formula  symmetry  case  theory  remark  result  lab value
trigonal W$_{2}$CoNi$_{2}$Si$_{4}$  P3m1  -  LDA  -  D(E) averaged from about 0.2 eV below to about 0.2 eV above E$_{F}$ 0.321 states/eV per atom  -
monoclinic Al$_{4}$TeSe$_{2}$S  Pm  -  r²SCAN+D3(BJ)  without LO-TO splitting  highest optical phonon frequency at Γ 466 cm-1  -
SnS  R3m  -  r²SCAN+rVV10  -  Sn 5s orbital occupancy per atom 1.9; Sn 5s-band center vs. VBM (occupied states) -6.15 eV; Sn 5p orbital occupancy per atom 1.7; S 3p orbital occupancy per atom 4.6; S 3p-band center vs. VBM (occupied states) -3.92 eV  -
orthorhombic SrBi$_{2}$Nb$_{2}$O$_{9}$  -  -  LDA  the highest polar mode's  TO phonon frequency at Γ 890 cm-1  -
trigonal Ba$_{3}$Pt$_{2}$  P$\bar{3}$m1  -  r²SCAN  -  calculated band gap 0.00 eV  -
orthorhombic Li$_{2}$C$_{2}$  Immm  (101) surface plane  r²SCAN+rVV10  -  surface electron affinity at the semilocal level 1.98 eV; depth of the valence band maximum below the vacuum level in semilocal DFT 5.69 eV  -
monoclinic PdIrTe$_{4}$  P2/m  -  r²SCAN+rVV10  -  shortest Ir–Te bond length 2.64 Å; shortest Pd–Te bond length 2.68 Å  -
TiN(111)//GaN(10$\bar{1}$0) interface, Ge on Ga site  -  3.03 × 10¹⁴ atoms per square centimeter  HSE06  a nearly equal site gives another shift; a lone dopant may differ; an idealized interface; the same calculation in r2SCAN failed its lab check on Si and Ge  n-type SBH 0.63 eV; SBH for holes 2.57 eV  -
orthorhombic Au$_{4}$Ga$_{4}$Sn$_{3}$  Immm  -  r²SCAN  -  principal EFG component V$_{zz}$ at the Ga site -2.55 ×10²¹ V/m²; (V$_{xx}$ − V$_{yy}$)/V$_{zz}$ at the Ga site 0.15; Ga NQCC (absolute value) 10.5 MHz; highest Ga NQR frequency 5.29 MHz  -
marshite (CuI)  -  -  HSEsol  -  average volume per atom 26.9 Å³/atom  volume 29.08 Å³/atom (diffraction)
BaPdTe  I41md  -  r²SCAN+SOC  The undoped crystal's own electrons and holes change the coefficient by 10 μV/K or more up to 10¹⁸ per cm³ at 600 K and up to 10¹⁹ at 900 K, and the second set's often at heavier doping and lower temperature too. Those values hang on the gap, and on giving electrons and holes the same relaxation time. r2SCAN usually makes a gap too narrow. HSE06 gives these bands a gap of 1.08 eV  Seebeck coefficient S$_{a}$ of the undoped material at 600 K -39 μV/K; Seebeck coefficient S$_{a}$ of the undoped material at 900 K 31 μV/K; intrinsic Seebeck coefficient along the c axis at 600 K 453 μV/K; intrinsic Seebeck coefficient along the c axis at 900 K 295 μV/K  -
Ibam Na$_{3}$AgO$_{2}$(001) grown on Cmc2$_{1}$ Bi$_{2}$SiO$_{5}$(100)  -  -  r²SCAN+rVV10  -  shortest interatomic distance across the interface 2.10 Å  -
Sr3GeO5  I4cm  -  r²SCAN  -  wavenumber of the highest-lying longitudinal polar phonon 825 cm-1  -
orthorhombic Hf$_{2}$AlSi$_{2}$  Immm  (110) surface plane, terminated by Si over 2 Hf  r²SCAN  -  work function Φ 4.52 eV  -
orthorhombic HfYB$_{4}$  Pmmm  -  r²SCAN+SOC  -  average volume per atom 10.9 Å³/atom  -
Pbca HfO$_{2}$(011) grown on P2$_{1}$/c Mg$_{3}$P$_{2}$O$_{8}$(011)  -  -  r²SCAN+rVV10 with HSE06 band edges  -  hole barrier from HfO$_{2}$ into Mg$_{3}$P$_{2}$O$_{8}$ 0.54 eV; electron barrier from Mg$_{3}$P$_{2}$O$_{8}$ into HfO$_{2}$ -0.69 eV  -
monoclinic Cu$_{2}$MgSiSeS$_{3}$  Cm  substitutional aluminum impurity at the magnesium site  r²SCAN with HSE06 band edges  -  PL FWHM (300 K, hole capture, initial charge 0) 0.35 eV  -
orthorhombic Ba$_{2}$ZnSi  Amm2  -  r²SCAN  -  wavelength at the reflectance minimum 650 nm; reflectivity at the dip wavelength 39 %  -
Li4BiMnO6  C2  -  r²SCAN+U  -  electron density-of-states effective mass 0.84 m_e; effective density of states for electrons at T = 300 K 1.9e+19 cm^-3; ΔE to next CB (same spin) 0.31 eV; hole effective mass 6.3 m_e; density-of-states mass m$_{d}$* for holes 6.1 m_e; effective valence band density of states (300 K) 3.8e+20 cm^-3  -
cubic MgPtGe  F$\bar{4}$3m  -  r²SCAN  -  average net Bader charge per Mg atom 1.61 e; average net Bader charge per Pt atom -1.75 e; average net Bader charge per Ge atom 0.13 e  -
triclinic Cu$_{3}$ZnW$_{4}$O$_{16}$  P1  -  r²SCAN+U  -  average net Bader charge per Cu atom 1.34 e; average net Bader charge per Zn atom 1.45 e; average net Bader charge per W atom 3.17 e; average net Bader charge per O atom -1.13 e  -
orthorhombic ScPtGe  Pnma  -  r²SCAN  metallic, and in good metals electrons carry most of the heat  κ$_{e}$ (Wiedemann–Franz, 300 K) 23 W/(m K); ratio of bulk to shear moduli (K/G) 2.78; longitudinal speed of sound 4.68 km/s; v$_{t}$ 2.31 km/s; average acoustic velocity 2.59 km/s; T$_{D}$ 298 K; theoretical minimum κ$_{L}$ 0.77 W/(m K)  -
NaH  Fm-3m  -  PET-OMATPES (a learned potential that was trained on r²SCAN), at its own relaxed structure and not DFT's  -  E$_{form}$ -0.29 eV per atom  formation enthalpy -56 kJ/mol (298 K, calorimetry)
Ag(111) on Al-ended Ti2AlC(0001) (211 MAX structure)  -  -  r²SCAN+rVV10  -  work of separation W$_{sep}$ 2.36 J m⁻²; metal–substrate work of adhesion W$_{a}$ (not exceeding 2σ_metal) 2.36 J m⁻²; equilibrium wetting angle θ$_{eq}$ 25.1 deg; interfacial separation 2.21 Å  -